{"formula": "GaNiPt4", "sg": "Cmmm", "xc": "r²SCAN", "saturation magnetization [T]": 0.19, "spin polarisation at the Fermi level [%]": -25}
{"formula": "Cu4YZn2", "sg": "I4/mmm", "case": "under biaxial strain of +0.75% in the (001) plane", "xc": "r²SCAN", "lowest Γ-point phonon frequency excluding acoustic modes (imaginary reported as negative) [cm⁻¹]": 99.45}
{"formula": "ordered CuGa0.5Al0.5SeS", "sg": "C2", "case": "H(i), in the growth regime where the defect forms most readily", "xc": "r2SCAN with HSE06 band edges", "ΔE_f(q = +1) with the Fermi energy at the VBM [eV]": 0.94, "ΔE_f(q = 0) with the Fermi energy at the VBM [eV]": 2.00, "ΔE_f(q = -1) with the Fermi energy at the VBM [eV]": 3.15}
{"formula": "CaPt5Ge2", "sg": "Immm", "xc": "r²SCAN", "electric field gradient V_zz at Ca [×10²¹ V/m²]": 1.97, "Ca-site field-gradient asymmetry parameter": 0.16, "magnitude of C_Q(Ca) [MHz]": 1.94, "highest nuclear quadrupole resonance frequency of calcium [MHz]": 0.415, "electric field gradient V_zz at Ge [×10²¹ V/m²]": 9.86, "Ge-site field-gradient asymmetry parameter": 0.41}
{"formula": "AgPd(IO3)3", "sg": "P-1", "xc": "B3LYP", "remark": "it relaxed far from the starting structure", "formation enthalpy [eV per atom]": -0.22}
{"formula": "AuCd2Hf", "sg": "F-43m", "xc": "SevenNet-l3i5 (machine-learned potential)", "average volume per atom [A^3/atom]": 20.0}
{"formula": "Al2Se3", "sg": "Cc", "xc": "HSE", "calculated smallest direct gap [eV]": 2.97, "calculated band gap with SOC [eV]": 2.94, "experiment": "band gap 3.1 eV"}
{"formula": "vertical W0.25Mo0.75S2/ZrS2 heterostructure of monolayers", "xc": "r2SCAN+rVV10", "binding energy E_b [meV Å⁻²]": 15.81, "interlayer spacing [angstrom]": 3.312, "interface dipole potential step [eV]": -0.076}
{"formula": "Na2PdO2", "sg": "Immm", "case": "Mg on Na's site", "xc": "r2SCAN with HSE06 band edges", "remark": "further charges may be stable", "free-to-bound emission linewidth at 300 K (hole capture in charge state 0) [eV]": 0.57}
{"formula": "WP2", "sg": "C2/m", "xc": "PBEsol + SOC", "temperature coefficient of resistivity at 300 K [% per K]": 0.40, "volume resistivity at 77 K [uOhm cm]": 5.2, "8 nm wire resistivity at 300 K along the best of three axes [uOhm cm]": 42, "current-weighted MFP at 300 K [nm]": 6.1, "τ_Drude (300 K) [fs]": 14, "electronic part of the thermal conductivity at 300 K derived from the electrical resistivity via the W–F law [W m⁻¹ K⁻¹]": 15}
{"formula": "AuPd", "sg": "Cm", "xc": "EAM (force field)", "maximum zone-centre vibrational frequency of the computational cell [cm⁻¹]": 169.5, "enthalpy of mixing ΔH_mix with respect to pure P63/mmc palladium and P63/mmc gold [meV per atom]": -36.10}
{"formula": "Au2SnZn2", "sg": "P4/mbm", "xc": "r²SCAN", "DOS at the Fermi level (SOC included) [per eV per atom]": 0.34}
{"formula": "CrCoGaC", "sg": "P-3m1", "xc": "r2SCAN + SOC", "magnetocrystalline anisotropy constant [MJ/m³]": 0.24, "anisotropy energy E_ani [meV per magnetic atom]": 0.064}
{"formula": "Se6Sn2Te", "sg": "C2/m", "case": "(20-1) surface plane, terminated by 3 Se, with Sn2Te beneath, from the bulk band edges", "xc": "r2SCAN+rVV10", "surface ionization potential [eV]": 5.62}
{"formula": "C17H10AgF5N4O2", "sg": "P-1", "case": "S(F), 2i site, fractional coordinates 0.39, 0.67, 0.2, in equilibrium with the competing phases the host would decompose into", "xc": "r2SCAN+rVV10 with HSE06 band edges", "ΔE_f(q = +1) with the Fermi energy at the VBM [eV]": 1.38, "ΔE_f(q = 0) with the Fermi energy at the VBM [eV]": 1.63, "ΔE_f(q = -1) with the Fermi energy at the VBM [eV]": 3.39}
{"formula": "AgLuS2", "sg": "I41md", "xc": "r2SCAN+rVV10", "average volume per atom [A^3/atom]": 20.7}
{"formula": "AsPd2", "sg": "Cmc21", "case": "holes", "xc": "r2SCAN + SOC", "remark": "The undoped crystal's own electrons and holes change the coefficient by 10 μV/K or more up to 10²¹ per cm³ at 300 K, up to 10²¹ at 600 K and up to 10²¹ at 900 K, and the second set's often at heavier doping and lower temperature too. Those values, of which some even have their sign reversed, hang on the overlap, and on giving electrons and holes the same relaxation time. r2SCAN can close a real gap. HSE06 gives these bands no gap", "Seebeck coefficient at 600 K and a carrier concentration of 1e+18 cm⁻³ [μV/K]": -4, "Seebeck coefficient at 600 K and a carrier concentration of 1e+19 cm⁻³ [μV/K]": -4, "Seebeck coefficient at 600 K and a carrier concentration of 1e+20 cm⁻³ [μV/K]": -4, "Seebeck coefficient at 600 K and a carrier concentration of 1e+21 cm⁻³ [μV/K]": 2}
{"formula": "F2NaO2V", "sg": "P21", "case": "T = 300 K", "xc": "r²SCAN", "κ_lat (a axis) [W m⁻¹ K⁻¹]": 2.0, "lattice contribution to the b-axis thermal conductivity [W m⁻¹ K⁻¹]": 4.0, "lattice part of the thermal conductivity along c [W m⁻¹ K⁻¹]": 1.6}
{"formula": "FeCo2", "sg": "P4/mmm", "xc": "r²SCAN", "unscreened Drude ħω_p [eV]": 7.19, "lowest of the three principal unscreened plasma energies [eV]": 6.99, "lowest-energy plasmon [eV]": 15.75, "plasmonic FOM (−Re ε/Im ε) at 633 nm": 0.08, "solar absorptance α_s (opaque) [%]": 35, "T_vis of a 10 nm film [%]": 27}
{"formula": "ordered ZnGa0.6Al0.4AsS", "sg": "Pmm2", "xc": "r²SCAN", "formation enthalpy [eV per atom]": -0.74}
{"formula": "In2Sn5", "sg": "Immm", "xc": "r²SCAN", "number of electrons in occupied 5s states per In atom": 1.3, "occupied In 5s band center relative to the Fermi level [eV]": -4.80, "number of electrons in occupied 5p states per In atom": 1.7, "occupied In 5p band center relative to the Fermi level [eV]": -3.73, "number of electrons in occupied 5s states per Sn atom": 1.6, "occupied Sn 5s band center relative to the Fermi level [eV]": -6.61}
{"formula": "BCl4Tl", "sg": "P-421c", "xc": "r2SCAN+rVV10", "formation enthalpy [eV per atom]": -1.21}
{"formula": "Li3AsO4", "sg": "Pmn21", "case": "at 300 K", "xc": "r²SCAN", "κ_lat (a axis) [W m⁻¹ K⁻¹]": 16, "lattice contribution to the b-axis thermal conductivity [W m⁻¹ K⁻¹]": 12, "lattice part of the thermal conductivity along c [W m⁻¹ K⁻¹]": 19}
{"formula": "In0.875Al0.125As0.1875P0.8125/In0.9375Al0.0625P on InP(001)", "xc": "HSE06 + SOC", "conduction band offset of In0.9375Al0.0625P with respect to In0.875Al0.125As0.1875P0.8125 [eV]": 0.004, "valence band offset of In0.875Al0.125As0.1875P0.8125 with respect to In0.9375Al0.0625P [eV]": 0.072, "calculated band gap E_g of In0.875Al0.125As0.1875P0.8125 [eV]": 1.407, "calculated band gap E_g of In0.9375Al0.0625P [eV]": 1.483}
{"formula": "CaNiO4Pd", "sg": "Imma", "xc": "r2SCAN+U", "remark": "has imaginary modes; without LO-TO splitting", "ω_max(Γ) [cm⁻¹]": 645}
{"formula": "Ca2MoO6Zr", "sg": "P-1", "xc": "r2SCAN+U", "ratio of bulk to shear moduli (K/G)": 2.10, "longitudinal sound velocity v_L [km s⁻¹]": 7.68, "transverse wave speed c_T [km s⁻¹]": 4.15, "mean sound speed [km s⁻¹]": 4.63, "Debye temperature θ_D [K]": 592, "minimum lattice thermal conductivity κ_min [W m⁻¹ K⁻¹]": 1.6}
{"formula": "In2MgSe2Te2", "sg": "C2", "xc": "r2SCAN+rVV10 and r2SCAN", "stiffness coefficient c44 [GPa]": 22.7, "stiffness coefficient c55 [GPa]": 9.1, "stiffness coefficient c66 [GPa]": 21.0, "stiffness coefficient c15 [GPa]": -1.0, "stiffness coefficient c25 [GPa]": -0.5, "stiffness coefficient c35 [GPa]": 0.6}
{"formula": "SrCaPdO3", "sg": "C2/m", "xc": "r²SCAN", "energy above the ground-state hull [meV per atom]": 33, "energy of cohesion [eV per atom]": 5.05, "crystallographic density D_x [g cm⁻³]": 5.54}
{"formula": "CuCl(110) [F-43m]/SiC2N4(110) [Pn-3m] junction", "xc": "r2SCAN+rVV10 with HSE06 band edges", "valence band offset of CuCl with respect to SiC2N4 [eV]": 1.45, "conduction band offset of CuCl with respect to SiC2N4 [eV]": -1.75}
{"formula": "alpha-AgMgSb", "xc": "r²SCAN", "maximum longitudinal piezoelectric modulus e [C/m²]": 0.25, "largest longitudinal piezoelectric modulus d [pC/N]": 3.6, "largest shear piezoelectric strain coefficient [pC/N]": 6.7, "magnitude of the hydrostatic piezoelectric strain constant [pC/N]": 0.0, "maximum longitudinal g coefficient [mV m/N]": 12.9, "highest thickness coupling coefficient k_t² [%]": 0.2}
{"formula": "C9H12O5", "sg": "P-1", "xc": "r2SCAN + SOC", "spin-splitting energy ΔE (VB) [meV]": 0.00, "valence-band spin-splitting strength α_v [eV Å]": 0.00, "spin splitting of the conduction band [meV]": 0.00, "SOC-induced spin-splitting parameter α (conduction band) [eV Å]": 0.00}
{"formula": "tetragonal InTe", "sg": "I4/mcm", "case": "(101) surface plane, Te-terminated, with 2 In beneath", "xc": "r2SCAN+rVV10", "outward shift δz of outer Te atoms with respect to mid-slab [angstrom]": 0.35}